First-principles data

Formula  Space group  Case  Theory  Remark  Result  measured
CuAlS2  R-3m  -  DFT (PBEsol)  -  static relative permittivity 10  CuAlS2 (I-42d): static permittivity 7.78 (average over crystal directions)
Rb2TcI5Br  I4mm  -  r2SCAN+rVV10  -  VB1–VB2 splitting in the spin channel of the VBM 0.00 eV  -
Mg2Ti4CN(11-20) surface  P-3m1  7.6 Å film  HSE06 hybrid DFT  -  mean density of states in a window of roughly ±0.2 eV centred on E_F 0.505 states/eV per atom  -
SnMgSe2  P63mc  -  HSE06 hybrid DFT  -  theoretical bandgap 1.5 eV  -
PbGeSn2S3Se  Pm  -  SOGGA  -  cell volume per atom 24 A^3/atom  -
La3YS6  P3m1  -1.5% biaxial strain in the (11-20) plane  r2SCAN meta-GGA  without LO-TO splitting  highest Γ-point phonon frequency 297 1/cm  -
AgGa2Te4  P-42m  -  r2SCAN+rVV10  -  average interband ε₂ between 800 and 2500 nm 2.7  -
Pd6PtAg  P4/mmm  -  r2SCAN meta-GGA  -  theoretical band gap including spin-orbit coupling 0.00 eV  -
C14H12BBrN2O2  C2/m  -  r2SCAN+rVV10  -  electron effective mass along [010] 7.7 m₀  -
ZnAgAsO4  Cmcm  -  DFT (PBEsol)  -  formation energy from the elements -1.1 eV per atom  -
MgIn2HfO6  R-3  -1.5% uniaxial strain along [1-100]  DFT (PBEsol)  -  elastic strain energy 1.882 meV atom⁻¹; σ (uniaxial, tension positive) -3.095 GPa  -
FeCo2Ga  Fm-3m  -0.75% uniaxial strain along [111]  HSE06 hybrid DFT  -  mean density of states in a window of roughly ±0.2 eV centred on E_F 0.656 states/eV per atom; spin polarization P close to the Fermi level -63.58 %; max. atomic spin moment m_s 3.252 Bohr magnetons; elastic strain energy 0.665 meV atom⁻¹; σ (uniaxial, tension positive) -2.040 GPa  -
HgInGaCl4  C2/m  -  r2SCAN+rVV10  -  centre of gravity of the occupied Ga 4s states with respect to the top of the valence band -9.32 eV; n(Ga 4p) per atom summed over filled states 1.5; n(Cl 3p) per atom summed over filled states 5.4; centre of gravity of the occupied Cl 3p states with respect to the top of the valence band -3.05 eV  -
C16H34Cu2N8O2PtS4  P-1  -  r2SCAN+rVV10  -  mean Bader effective charge Q_B of N -1.20 e; mean Bader effective charge Q_B of H 0.08 e; mean Bader effective charge Q_B of Cu 1.13 e; mean Bader effective charge Q_B of Pt 0.26 e; mean Bader effective charge Q_B of C 0.36 e; mean Bader effective charge Q_B of O -1.17 e  -
LaY2Ni4Al2  C2/m  -  r2SCAN meta-GGA  -  width of the photon-energy range with hyperbolic dispersion 0.00 eV; average interband ε₂ between 800 and 2500 nm 38  -
BaYAu2  P4/mmm  -  r2SCAN meta-GGA  -  elastic modulus c11 83.7 GPa; elastic modulus c12 41.4 GPa; elastic modulus c13 41.4 GPa; elastic modulus c33 94.7 GPa; elastic modulus c44 16.2 GPa; elastic modulus c66 27.9 GPa  -
Mg5AuIn4  P4/mmm  -  r2SCAN meta-GGA  -  DOS at the Fermi level 0.38 per eV per atom  -
Ga2BiSb  P-4m2  P-4m2 order with 17% unlike pairs  AM05  doubtful: it includes the strain energy of another functional's geometry  formation energy from the elements 0.0 eV per atom  -
NiCu4Zn  C2/m  -  r2SCAN meta-GGA  -  volume-normalized absorption cross section of a small nanosphere in water (400–700 nm) 20 μm²/μm³; volume-normalized absorption cross section of a small nanosphere in water (700–1350 nm) 4.4 μm²/μm³  -
ZrIr2Ga  P4/mmm  -  DFT (PBEsol)  without LO-TO splitting  highest Γ-point phonon frequency 224 1/cm  -
La3Co2Sn7  Cmmm  -  r2SCAN meta-GGA  -  DOS at E_F with SOC 0.59 per eV per atom  -
galenobismutite (PbBi2S4)  -  -  RPBE, Reuss's bound, as under hydrostatic pressure  it relaxed far from the starting structure  bulk modulus B 15 GPa  bulk modulus 43.9 GPa (galenobismutite, single crystal, single-crystal X-ray diffraction)
monolayer WS2 on Ag(110)  -  -  r2SCAN+rVV10 with HSE06 band edges  this method failed a lab check: a barrier's change between two contacts, against spectra  n-type SBH 0.401 eV; p-type SBH 1.665 eV  -
NaMg(CO3)2  R-3  -  HSE06 hybrid DFT  -  theoretical E_g (one spin channel) 7.95 eV  -